Calculations on cubic HfNiGe [F4̄3m, #216] with HSE03 yield a calculated direct band gap of 1.504 eV. With LDA, we obtain for ThGeO4 [I41/a] a calculated direct band gap of 4.106 eV. With PBEsol0, we obtain for 2H-SiC [P63mc] (-0.8% biaxial strain in the (0001) plane) a calculated direct band gap of 5.881 eV. Experimentally, unstrained SiC (3C, F-43m) has a smallest direct gap of 6.0 eV (298 K). Calculations on rhombohedral ordered Mg₀.₅Hg₀.₅Se₀.₅Te₀.₅ [R3m, #160] with r2SCAN yield a calculated direct band gap of 0.714 eV. Calculations on zinc-blende InP [F-43m] (+1.5% uniaxial strain along [001]) with HSE06 yield a calculated direct band gap of 1.220 eV. In the lab, unstrained InP (cubic (-43m), F-43m) shows a band gap of 1.35 eV. With HSE06@PBE, we obtain for rutile-type ZrO₂ a calculated direct band gap of 5.626 eV. In the lab, ZrO2 (monoclinic, P21/c) shows a smallest direct gap of 5.3 eV (electron energy loss spectroscopy). With HSE06@PBE, we obtain for tetragonal Rb₂PbSnBr₆ [P4/mmm, #123] a calculated direct band gap of 1.636 eV. Calculations on cubic ZnTe [F4̄3m, #216] with PBE0@PBE yield a calculated direct band gap of 2.919 eV. In the lab, ZnTe (F-43m) shows a band gap of 2.26 eV. Calculations on galena (PbS) with GW (G0W0 from PBE) yield a calculated direct band gap of 0.763 eV. In experiments on it, the smallest direct gap is 0.41 eV (rocksalt, 300 K, direct). With HSE06@PBE, we obtain for cubic CdSe [F4̄3m, #216] (uniaxial strain ∥ [001]: -1.6%) a calculated direct band gap of 1.333 eV. Measurements on unstrained CdSe (sphalerite, F-43m) find a band gap of 1.7 eV (300 K, direct). Calculations on KLiSe [P4/nmm] (-0.8% uniaxial strain along [100]) with GW (G0W0 from PBE) yield a calculated direct band gap of 4.263 eV. Calculations on tetragonal Cu₂CN₂ [I4/mmm, #139] with GW (G0W0 from PBE) yield a calculated direct band gap of 1.868 eV. With HSE06@PBE, we obtain for rhombohedral RbLaO₂ [R3̄m, #166] (P = 2.5 GPa) a calculated direct band gap of 4.847 eV. With HSE06, we obtain for SnSi2O6 [C2] (+3% uniaxial strain along [100]) a calculated direct band gap of 5.440 eV. With rev-vdW-DF2, we obtain for a sheet of BN [P-6m2] (3 layers) a calculated direct band gap of 4.571 eV. As measured, BN (hexagonal (layered), P63/mmc) has a smallest direct gap of 6.42 eV (film, 300 K, photocurrent excitation spectroscopy). Calculations on tetragonal LiPGeO₄ [I4̄, #82] with HSE06@PBE yield a calculated direct band gap of 4.154 eV. With PBEsol0, we obtain for tetragonal B₂PSb [P4̄m2, #115] a calculated direct band gap of 1.981 eV. With GW (G0W0 from LDA), we obtain for rock-salt CaSe a calculated direct band gap of 4.388 eV. When it is measured, the smallest direct gap is 4.9 eV (NaCl structure, 2 K, at X). Calculations on trigonal In₂AlAs₃ [P3m1, #156] with LDA yield a calculated direct band gap of 0.167 eV. With PBEsol, we obtain for cubic antiperovskite K₃OI a calculated direct band gap of 1.084 eV. Calculations on hexagonal Li3P [P63/mmc] with GW (G0W0 from PBE) yield a calculated direct band gap of 2.973 eV. With r2SCAN+D3(BJ), we obtain for monoclinic Na₂Be₂O₃(001) [P2₁/c, #14] (film 4.9 angstroms in thickness) a calculated direct band gap of 3.717 eV. Calculations on In2SeS [P-3m1] (+1% biaxial strain in the (0001) plane) with HSE06@PBE yield a calculated direct band gap of 1.079 eV. With rSCAN, we obtain for orthorhombic ordered In₀.₅Ga₀.₅P₀.₅Sb₀.₅ [Pmm2, #25] (remark: doubtful: the gap is so narrow that the bands may be crossed or inverted) a calculated direct band gap of 0.026 eV.